formula & space group & system & theory & remark & result & lab value \\
\hline
monoclinic Ag$_2$CdSnS$_4$ & Pc, No. 7 & - & r2SCAN+rVV10 & - & volume 24.2 Å3/atom & - \\
orthorhombic LiAgMgBr$_4$ & Imma, No. 74 & - & r2SCAN+rVV10 & - & principal EFG component V$_{zz}$ at the Li site 0.048 ×10²¹ V/m²; asymmetry parameter of the electric field gradient at Li 0.15; absolute value of the nuclear quadrupole coupling constant of lithium 0.047 MHz; highest zero-field quadrupole resonance frequency of the Li nuclei 0.023 MHz; principal EFG component V$_{zz}$ at the Ag site -2.50 ×10²¹ V/m²; asymmetry parameter of the electric field gradient at Ag 0.96 & - \\
Hf5C4N & R-3m & - & r2SCAN meta-GGA & - & volume 12.3 Å3/atom & - \\
orthorhombic BaCo$_2$Sn$_8$ & Cccm, No. 66 & - & r2SCAN meta-GGA & - & shear modulus G 29.0 GPa; Young's modulus (Y) 74.4 GPa; Poisson's ratio ν 0.28; volumetric mass density 7.35 g cm⁻³; bulk modulus −V(∂P/∂V) 56.8 GPa; A^U 0.40 & - \\
trigonal Co$_2$Ga$_2$Ge & P3m1, No. 156 & - & the learned potential PET-OMATPES, at its own relaxed structure and not DFT's & - & volume after relaxation with a machine learning potential 13.32 Å3/atom; E$_f$ (MLIP energies, MLIP-relaxed geometries) -0.173 eV per atom; formation energy with respect to competing phases, with relaxations and energies from the same ML interatomic potential 10 meV atom⁻¹ & - \\
HfTi6Sn6 & P6/mmm & - & r2SCAN meta-GGA & - & Sn 5p PDOS per atom integrated over occupied states 2.9; E$_F$-referenced center of mass of the occupied Sn 5p partial DOS -2.72 eV & - \\
triclinic C$_{12}$H$_{16}$Cl$_3$Cu$_3$N$_4$ & P$\bar{1}$, No. 2 & - & r2SCAN+rVV10 & - & Bader partial charge averaged over N sites -1.30 e; Bader partial charge averaged over H sites 0.07 e; Bader partial charge averaged over Cu sites 0.67 e; Bader partial charge averaged over C sites 0.34 e; Bader partial charge averaged over Cl sites -0.67 e & - \\
tetragonal BaSr$_2$Cu$_3$O$_6$ & P4/mmm, No. 123 & - & r2SCAN+U & - & nearest-neighbour bond length d(Cu–O) 1.77 Å; nearest-neighbour bond length d(Sr–O) 2.61 Å; nearest-neighbour bond length d(Ba–O) 2.74 Å & - \\
MoIr3Si5 & P3m1 & - & PBEsol+DMFT & - & maximum PM-phase persistent d-shell moment 0.000 Bohr magnetons; largest instantaneous d-shell magnetic moment 1.742 Bohr magnetons; quasiparticle mass enhancement 1.018 & - \\
rhombohedral Na$_3$AgS$_2$(11$\bar{2}$0) surface & R$\bar{3}$c, No. 167 & - & r2SCAN meta-GGA & - & VBM depth below vacuum 3.99 eV & - \\
hexagonal CaCo$_3$B$_2$ & P6/mmm, No. 191 & substitutional La on the Ca site, 1/6 substitution & r2SCAN+SOC & - & electronic density of states near the Fermi level (within about 0.4 eV) 0.400 states/eV per atom & - \\
triclinic C$_{10}$H$_{14}$O$_4$Pt & P$\bar{1}$, No. 2 & - & rVV10 & doubtful & electron band mass 2.78 m0 & - \\
tetragonal W$_3$Fe$_5$ & P4/mmm, No. 123 & - & r2SCAN meta-GGA & - & volume 13.1 Å3/atom & - \\
orthorhombic NaSn$_3$Se$_4$ & Cmmm, No. 65 & - & r2SCAN+rVV10 & - & volumetric mass density 5.66 g cm⁻³; cohesive energy E$_c$ 3.41 eV per atom; DOS at the Fermi level 0.49 per eV per atom & - \\
tetragonal Ba$_4$SrZn$_5$(101) surface & P4/mmm, No. 123 & 11.6 Å thick film & GGA-PBEsol & doubtful & electronic density of states near the Fermi level (within about 0.2 eV) 0.851 states/eV per atom & - \\
tetragonal MgMnSe$_2$ & P4/mmm, No. 123 & - & r2SCAN meta-GGA & - & electron density-of-states effective mass 0.39 m0; CB effective density of states at 300 K 6.2e+18 per cm³; energy difference from the first conduction band to the next with the same spin 0.14 eV; m$_h$ 0.61 m0; hole density-of-states effective mass 2.1 m0; effective valence band density of states (300 K) 7.7e+19 per cm³ & - \\
monoclinic AgInSeS & Cc, No. 9 & In antisite on the Ag site & HSE06 hybrid DFT & further charges may be stable & (+2/+1) charge transition level above the VBM 1.16 eV; (+2/+1) charge transition level below the CBM 0.06 eV; (+1/0) charge transition level above the VBM 1.21 eV; (+1/0) charge transition level below the CBM 0.01 eV & - \\
tetragonal Mn$_2$HgCd & P4/mmm, No. 123 & - & r2SCAN meta-GGA & - & maximum local magnetic moment 4.18 Bohr magnetons; J$_s$ 0.00 T; magnitude of the spin polarization at the Fermi level 0.00 %; magnetic energy difference ΔE = E$_{other}$ − E$_{FM}$ (lowest-energy other order) -58.4 meV per magnetic atom & - \\
monoclinic Na$_3$MnPu$_2$Se$_6$ & C2/m, No. 12 & - & r2SCAN+rVV10 & - & total DOS at the Fermi energy calculated with SOC 0.42 per eV per atom & - \\
Fm$\bar{3}$m Li$_2$O (111)/F$\bar{4}$3m BP (111)B stack & - & - & r2SCAN+rVV10 & - & work of separation W$_{sep}$ 1.52 J m-2; shortest nearest-neighbour distance across the interface 1.34 Å; dipole potential step across the interface -3.42 eV & - \\
Tl(0001) on ZrSiO4(100) (zircon structure) & - & - & r2SCAN+rVV10 & this method failed a lab check: a work of adhesion's change between two substrates & work of separation W$_{sep}$ 0.49 J m-2; work of adhesion (capped at twice the metal surface energy) 0.49 J m-2; wetting angle 87 deg & - \\
WIr2Cu & I4/mmm & - & r2SCAN+rVV10 & - & electronic density of states near the Fermi level (within about 0.2 eV) 0.398 states/eV per atom; avg. Fermi velocity v$_F$ 6.338 10⁵ m/s & - \\
monoclinic Bi$_6$ZnO$_7$(PO$_4$)$_2$ & C2, No. 5 & substitutional Al on the Zn site & r2SCAN with HSE06 band edges & - & unpaired-spin count for q = +1 0.00; unpaired-spin count for q = 0 1; unpaired-spin count for q = -1 0.00 & - \\
monoclinic Ca$_{11}$Zn$_6$Sb$_{12}$ & C2/m, No. 12 & - & r2SCAN+rVV10 & - & energy above the convex hull 0.0 meV atom⁻¹; cohesive energy E$_c$ 3.26 eV per atom; volumetric mass density 4.85 g cm⁻³; formation enthalpy with spin-orbit coupling -0.919 eV per atom & - \\
Fm$\bar{3}$m KBr (100)/Fm$\bar{3}$m NdN (100) interface & - & - & r2SCAN+rVV10 with HSE06 band edges & 4f levels left out & valence band offset ΔE$_v$ (positive if lower in NdN) -3.32 eV; conduction band offset ΔE$_c$ (positive if lower in NdN) 1.70 eV & - \\
Pm-3m ZrIr3(100) on Pnma SrSnO3(010) & - & - & r2SCAN+rVV10 & this method failed a lab check: work of separation & work of separation W$_{sep}$ 3.56 J m-2 & - \\
orthorhombic Na$_2$ZnS$_2$(110) surface & Ibam, No. 72 & outermost layer Na, subsurface S, from the bulk band edges & HSE06 hybrid DFT & - & VBM depth below vacuum 4.54 eV & - \\
WSTe & - & sheet & r2SCAN meta-GGA & - & CBM depth below vacuum 3.82 eV & - \\
orthorhombic Ta$_3$N$_5$ & - & - & r2SCAN meta-GGA & without LO-TO splitting & highest-frequency Γ mode without LO–TO splitting 897 cm-1 & Ta3N5 (orthorhombic Ta3N5, Cmcm): highest zone-centre phonon 910 cm⁻¹ (film, 300 K, Raman spectroscopy) \\
monoclinic ScAs$_3$S$_6$ & P2$_1$/m, No. 11 & - & r2SCAN+rVV10 shifted to the HSE06 gap & - & computed E$_{onset}$ − E$_g$ 0.60 eV; optical absorption edge at 10 μm⁻¹ (direct transitions only) 2.40 eV; direct absorption coefficient at 589 nm 5.2 per μm; ideal solar conversion efficiency of a 0.5 micron thick PV cell without phonon-assisted absorption 20.0 % & - \\
cubic CSe$_2$ & Pa$\bar{3}$, No. 205 & - & vdW-DF-C09 & doubtful: it includes the strain energy of another functional's geometry & total energy with respect to the R$\bar{3}$c structure 611.0 meV atom⁻¹ & - \\
triclinic LaAl$_4$Si$_3$ & P$\bar{1}$, No. 2 & - & r2SCAN meta-GGA & - & ΔE$_f$ -0.19 eV per atom & - \\